## BeAu2SiTe4 (I-42m)
MACE-MPA-0 (machine-learned potential) results
volume: 28 Å^3/atom

## Ba2SrS3 (Immm)
SOGGA11 results
directionally averaged hole effective mass (harmonic mean): 0.657 m0

## InGaZnO4 (P2/m), Mg–W complex (Mg_Zn–W_In), ordered alloy phase
HSE06 results
remark: Mg_Zn–W_In(+3) may not be converged; shallow levels aren't counted
maximum stable defect charge q: 3 e

## CH4 (C2/c), at 4 GPa
HSE06+D3 results
calculated Eg (direct): 9.736 eV

## Li3CuAt4 (I-42m)
r²SCAN+rVV10 results
E above hull: 37 meV/atom
mass density: 5.68 g/cm^3
formation energy with SOC: -0.709 eV/atom

## CdMnSi (P4/nmm), on the lattice of MgMnSi
PBEsol results
elastic tensor component C13: 70.96 GPa
elastic tensor component C33: 204.0 GPa
elastic tensor component C44: 35.96 GPa
largest local magnetic moment (spin contribution): 1.786 Bohr magnetons
ν (Hill average): 0.324
vL (polycrystal): 5.133 km/s

## ZrTi3Si2Ge2 (Pm)
r²SCAN results
electron-phonon coupling constant λ: 0.171
300 K electron mean free path: 12.10 nm

## rhombohedral LiNbO3 (R3c), (11-20)-plane biaxial strain: -0.5%
PET-OMat-S (machine-learned potential) results
volume: 11 Å^3/atom
experimental value: unstrained LiNbO3 (R3c): volume 10.62 Å³/atom (diffraction)

## SrIrO4 (Pbcn)
r²SCAN results
net magnetization: 0.0 μ_B/atom

## AgSb2Te3 (Immm)
r²SCAN+rVV10 results
unscreened Drude plasma energy: 5.88 eV
smallest principal Drude plasma energy ħω_p: 3.84 eV
position of the lowest plasmon resonance: 6.35 eV
plasmonic FOM (−Re ε/Im ε) at 633 nm: 0.69
solar energy absorption of an opaque layer: 24 %
fraction of daylight transmitted by a 10-nm-thick film: 13 %

## SrCaAuSn (F-43m)
r²SCAN results
DOS at EF with SOC: 0.57 per eV per atom

## Sc2Mg3Ag3 (R3m)
r²SCAN results
intensity reflection coefficient at 450 nm: 47 %
intensity reflection coefficient at 550 nm: 53 %
intensity reflection coefficient at 633 nm: 54 %
intensity reflection coefficient at 650 nm: 55 %